Within r²SCAN+rVV10, PbCa₂I₆ (P3̄1m) is found to have a density ρ of 4.67 g/cm³, an energy above the convex hull of competing phases of 41 meV atom⁻¹ and a cohesive energy per atom of 3.24 eV per atom.

AlNaS₂ (I4̄2d) was studied in r2SCAN, where its high-frequency relative permittivity equals 3.80.

Within PBEsol, harmonic, KLa2CuTeS3 (Cmcm) (element: K) is found to have a one-dimensional root mean square displacement of potassium atoms at 298 K (PBEsol) of 0.194 angstrom.

Within r2SCAN, rock-salt strontium selenide (Fm3̄m) (+3% biaxial strain in the (001) plane) is found to have an elastic strain energy of 16.93 meV atom⁻¹ and a mean in-plane normal stress in the tension-positive convention of 2.830 GPa.

HfCuTlS₃ (Cmcm) was studied in r2SCAN, where its energy required to release solid S equals 1.53 eV per atom and its relative mass loss Δm/m0 for the first S removal step equals 3.0 %.

Within PBEsol, L11 NiCu (R-3m) (remark: doubtful) is found to have an average DOS within approximately ±0.2 eV of the Fermi level of 0.865 states/eV per atom and a spin polarization P close to the Fermi level of -17.96 %.

Within VASP (PBE), carbon in the (001) face of germanium at +1.5 percent strain with the antimony chemical potential set to Δμ = −0.08 eV is found to have a γ of 0.292 J/m2, a separation from the nearest phase boundary of 0.56 eV and a segregation energy E_seg of -0.0903 eV.

Within r2SCAN, Hf₃B₅C (P6̄2m) is found to have an E_f of -0.81 eV per atom.

Within r2SCAN, PbEu₂ (Pnma) is found to have a density ρ of 8.29 g/cm³, an energy above the convex hull of competing phases of -61 meV atom⁻¹, a cohesive energy per atom of 3.08 eV per atom and a DOS at the Fermi level of 0.12 per eV per atom.

Ag3BO3-II (R-3c) was studied in r2SCAN, where its density ρ equals 6.23 g/cm³ and its cohesive energy per atom equals 4.30 eV per atom.

UCr₂O₆ (P3̄1m) was studied in PET-OMat, quasi-harmonic to first order (on a structure that the potential relaxed and DFT didn't), where its MLIP-predicted CLTE at T = 300 K, averaged over the three axes equals 4.9 ×10⁻⁶ K⁻¹, its average coefficient of linear thermal expansion between 300 and 1000 K from a machine-learned interatomic potential equals 6.4 ×10⁻⁶ K⁻¹, its linear thermal expansion coefficient along the a axis at 300 K from a machine-learning potential equals 5.0 ×10⁻⁶ K⁻¹, its b-axis CTE at 300 K (ML potential) equals 5.0 ×10⁻⁶ K⁻¹ and its axial thermal expansivity (1/c)(dc/dT) at 300 K from an ML potential equals 4.8 ×10⁻⁶ K⁻¹.

Within r2SCAN, titanium aluminide (P6̄m2) is found to have an ab-plane electron-phonon resistivity at 300 K of 37.94 uOhm cm, a phonon-limited resistivity along the c axis at 300 K of 68.47 uOhm cm, a dimensionless electron–phonon coupling λel-ph of 0.998 and an electronic mean free path at T = 300 K of 2.486 nm. In experiments on TiAl (P4/mmm), the resistivity is 31 μΩ cm (295 K). In experiments on TiAl (phase not stated), the resistivity is 48.5 μΩ cm (fused sample).

Cr₂TbKO₈ (P2₁2₁2₁) was studied in r2SCAN, where its cell volume per atom equals 14.7 Å^3/atom.

Within AMSET (r²SCAN's bands fitted to HSE06's, with spin-orbit coupling), ZrSeS (P3m1) (temperature: 300, bands: hse06, carriers: electrons, doping: 19) is found to have an AMSET-calculated electron mobility μe at 300 K of 35 cm² V⁻¹ s⁻¹, an AMSET electron mobility along the second-best axis at 300 K of 45 cm² V⁻¹ s⁻¹, a Fröhlich scattering fraction for electrons in the impurity-free crystal at 300 K of 94 %, a Fröhlich scattering rate for electrons in the pristine material at 300 K of 79.3 per ps, an AMSET carrier mobility at an n-type doping level of 10¹⁹ cm⁻³ and T = 300 K of 48 cm² V⁻¹ s⁻¹ and an n-type electrical conductivity from AMSET at a carrier density of 10¹⁹ cm⁻³ and T = 300 K of 76 S/cm.

Within PBEsol, alpha-diplatinum silicide is found to have a softest optical mode frequency at q = 0 (negative if unstable) of 137.6 1/cm.

Within a learned potential, harmonic, on a structure that the potential relaxed and DFT didn't, Nd(OH)₃·2H₂O (Pnma) is found to have a minimum optical mode frequency at Γ from a machine-learning force field (MLFF, imaginary modes negative) of 6 1/cm, a MLIP highest zone-center phonon frequency without the non-analytical correction of 3810 1/cm, a minimum phonon frequency over cell-doubling q-points with a machine-learned interatomic potential (negative values denote imaginary frequencies) of 4 1/cm, a frequency of the most unstable phonon mode with a machine-learned interatomic potential (negative, or 0 if all modes are stable) of 0 1/cm, a phonon ω_max (MLIP) of 3810 1/cm and a ⟨ωph⟩ (ML potential) of 1050 1/cm.

Within r²SCAN+rVV10, BeRuTi₂P₂ (Pmc2₁) is found to have a density ρ of 5.82 g/cm³, a cohesive energy per atom of 5.57 eV per atom and a DOS at the Fermi level of 0.48 per eV per atom.

potassium hexachloroplumbate (P312) was studied in r²SCAN+rVV10, where its density ρ equals 2.80 g/cm³ and its cohesive energy per atom equals 2.95 eV per atom.

Within r2SCAN, cubic perovskite MoBaO₃ (Pm3̄m) is found to have a cell volume per atom of 13.3 Å^3/atom.

Within LDA, W₂MgCdO₈ (P2) is found to have a mean distance between the magnesium site and the 6 closest atoms of 2.104 angstrom.

PdMg₂Ba (Cmcm) was studied in r2SCAN, where its average C_abs/V of a small sphere in water (λ = 700–1350 nm) equals 6.3 μm² per μm³ and its average C_abs/V of a small sphere in water (λ = 400–700 nm) equals 28.1 μm² per μm³.

Within r2SCAN, a (112)-oriented NbZrGe surface (Pnma) is found to have a γ_surf of 2.15 J/m2.

Cs2MnBr6 (Fm-3m) was studied in PBE, where its cell volume per atom equals 36.9 Å^3/atom.

RuCoMnSi (F4̄3m) was studied in r2SCAN, where its shear modulus equals 116 GPa and its modulus of elasticity equals 299 GPa.